Calculated properties

CaAg2Zn2 (I4/mmm) was studied in GGA-PBEsol, where its density of states within about 0.4 eV of the Fermi level equals 0.432 states/eV per atom.
Within HSE, MnCN2 (R-3m) is found to have a calculated band gap of 3.47 eV. As measured, it has a band gap of 3.4 eV (powder, 295 K, N K-edge X-ray emission and absorption).
Within r2SCAN+rVV10, BaMgP (P4/nmm) (remark: metallic, and in good metals electrons carry most of the heat) is found to have a bulk over shear modulus of 1.76, a longitudinal sound speed of 3.97 km/s, a transverse sound speed of 2.26 km/s, a mean sound speed of 2.51 km/s, a Debye temperature of 238 K and a minimum lattice thermal conductivity of 0.48 W/(m K).
non-crystalline Si0.49C0.4H0.11 (2.428 g/cc) was studied in r2SCAN+rVV10 (remark: a learned potential made the glass; this method failed its lab check; its conductivities tend to be low), where its Allen-Feldman thermal conductivity (100 K) equals 0.429 W/(m K), its Allen-Feldman thermal conductivity (150 K) equals 0.662 W/(m K), its Allen-Feldman thermal conductivity (200 K) equals 0.825 W/(m K), its Allen-Feldman thermal conductivity (250 K) equals 0.938 W/(m K), its Allen-Feldman thermal conductivity (400 K) equals 1.12 W/(m K) and its Allen-Feldman thermal conductivity (500 K) equals 1.17 W/(m K).
Within r²SCAN, As2Li2Th (P-3m1) is found to have a shear modulus of 38 GPa and a Young's modulus of 93 GPa.
Rb2Pd3US6 (Fmmm) was studied in r²SCAN, where its other spins edge below the valence band top equals 0.85 eV and its other spins edge above the conduction band bottom equals 0.38 eV.
CuO7P2Zn (P-1) was studied in r²SCAN (remark: without LO-TO splitting), where its highest zone-center phonon frequency equals 1167 cm-1.
CuNi3S8 (R-3) was studied in r²SCAN (remark: metallic, and in good metals electrons carry most of the heat), where its bulk over shear modulus equals 1.48, its longitudinal sound speed equals 6.28 km/s, its transverse sound speed equals 3.75 km/s, its mean sound speed equals 4.15 km/s, its Debye temperature equals 496 K and its minimum lattice thermal conductivity equals 1.2 W/(m K).
As4B3Ga (P-3m1) was studied in GGA-PBEsol, where its formation energy equals 0.51 eV/atom.
Cl incorporated on the O sublattice in BeKO4P (Pna21) (crystallographic site 4a located at 0.25, 0.04, 0.23) was studied in HSE, where its transition level above valence band (+1/-1) equals 4.58 eV and its transition level below conduction band (+1/-1) equals 2.63 eV.
Bi2Cu2O4Se2Y (I4/mmm) was studied in r²SCAN (remark: metallic, and in good metals electrons carry most of the heat), where its bulk over shear modulus equals 1.81, its longitudinal sound speed equals 4.04 km/s, its transverse sound speed equals 2.28 km/s, its mean sound speed equals 2.54 km/s, its Debye temperature equals 294 K and its minimum lattice thermal conductivity equals 0.73 W/(m K). In the lab, Bi2Cu2O4Se2Y (I4/mmm) shows a Debye temperature of 239 K (from the low-temperature heat capacity, on a polycrystal).
Within r2SCAN with the coupling to phonons, MAX-phase GaNTi2 is found to have a Sommerfeld coefficient γ in r2SCAN, with any correction for spin-orbit coupling of 5.03 mJ/(mol K²).
CaHgSe2 (R-3m) was studied in AM05, where its lowest optical phonon at the zone centre (negative if imaginary) equals 80.73 cm⁻¹.
Within r²SCAN, NiRhTa2 (P4mm) is found to have a bulk modulus of 234 GPa.
CaGePd2 (Pnma) was studied in r²SCAN, where its mean interband ε2 from 800 to 2500 nm equals 27.
Within r²SCAN, YAG (Al5O12Y3) (Ia-3d) is found to have a mean Bader charge (Y) of 2.26 e, a mean Bader charge (Al) of 2.57 e and a mean Bader charge (O) of -1.64 e.
Within r²SCAN, the (001) surface of PrSn2 (Cmmm) (ending in Pr2Sn over 3 Sn) is found to have a work function of 3.13 eV.
Within r²SCAN, Al2As2BP (P3m1) is found to have a mean electron effective mass of 0.17 m_e.
Within r2SCAN+rVV10, CsDyGeI6 (P312) is found to have an electron density of states mass of 4.6 m_e, an effective density of conduction states at 300 K of 2.5e+20 per cm³, a distance to the next conduction band of 0.09 eV, a hole mass of 12 m_e, a hole density of states mass of 17 m_e and an effective density of valence states at 300 K of 1.7e+21 per cm³.
Within r²SCAN, PtRh5Te8 (F-43m) is found to have a field gradient Vzz (Pt) of 0.00 ×10²¹ V/m².
Cu3O18Se6Tl2 (P-1) was studied in r²SCAN, where its elastic constant (C44) equals 11.9 GPa, its elastic constant (C55) equals 20.3 GPa, its elastic constant (C66) equals 31.7 GPa, its elastic constant (C14) equals 0.9 GPa, its elastic constant (C15) equals -1.4 GPa and its elastic constant (C16) equals 8.4 GPa.
Within r2SCAN+rVV10, La2PSe (R-3m) is found to have a unscreened plasma energy of free electrons of 4.09 eV, a least unscreened plasma energy over polarisations of 3.83 eV, a lowest plasmon of 1.53 eV, a width of clear window above plasmon of 0.58 eV, a sunlight absorbed by an opaque piece of 59 % and a daylight through a 10 nm film of 74 %.
Within r2SCAN+U, Ca2CrO6Ta (P21/c) is found to have a rms displacement along one axis at 0 K (Ca) of 0.048 Å, a rms displacement along one axis at 0 K (Cr) of 0.035 Å, a rms displacement along one axis at 0 K (Ta) of 0.026 Å and a rms displacement along one axis at 0 K (O) of 0.055 Å.
NaU(SO4)2·H2O (P3221) was studied in r2SCAN+U, where its formation energy equals -1.98 eV/atom.